At the PET-OMat-S (machine-learned potential) level, TaTiSiC3 (P3m1) shows a volume of 12.7 Å³ per atom.
According to PET-OMat-S (machine-learned potential), CsRbK2Pt2Te4 (C2) (-1% (010) biaxial strain) has a volume of 35.5 Å³ per atom.
At the r2SCAN+U level, Sr2MnAlO5 (Ima2) shows a volume of 13.1 Å³ per atom.
When VF2 (P42/mnm) is measured, the volume is 12.44 Å³/atom (diffraction). According to r2SCAN+U, VF2 (Pnma) has a volume of 12.8 Å³ per atom.
At the r2SCAN+rVV10 level, LiCdInSe3 (Cm) shows a volume of 26.6 Å³ per atom.
At the DFT-r2SCAN level, La2CeN3 (C2/c) shows a volume of 17.8 Å³ per atom.
As measured, unstrained WO2 (P21/c) has a volume of 11.09 Å³/atom (diffraction). At the OFR2 level, rutile WO2 (P42/mnm) (+1% biaxial strain in the (100) plane) shows a volume of 11.1 Å³ per atom.
At the DFT-r2SCAN level, NbWRe2 (Fm-3m) shows a volume of 15.8 Å³ per atom.
According to DFT-PBEsol, UPt2Sn (P63/mmc) (+1.6% biaxial strain in the (0001) plane) has a volume of 21.3 Å³ per atom.
At the DFT-HSE06 level, A15 Cr3Ru shows a volume of 11.9 Å³ per atom.
When TbN (Fm-3m) is measured, the volume is 15.01 Å³/atom (diffraction). According to r2SCAN+D4, TbN (Fm-3m) has a volume of 14.8 Å³ per atom.
At the HSE12 level, Tl2ZnSnSe4 (I-42m) shows a volume of 27.9 Å³ per atom.
At the HSE06+D3(BJ) level, Hf2SnSe6 (R-3) shows a volume of 24.3 Å³ per atom.
At the DFT-r2SCAN level, Pr2Fe3CoGe4 (P-4m2) shows a volume of 17.7 Å³ per atom.
According to HSE06+D3, C6H12N2PdS4 (P-1) (at 6 GPa) has a volume of 8.9 Å³ per atom.
According to r2SCAN+rVV10, CeAcN2I (P21/m) has a volume of 25.8 Å³ per atom.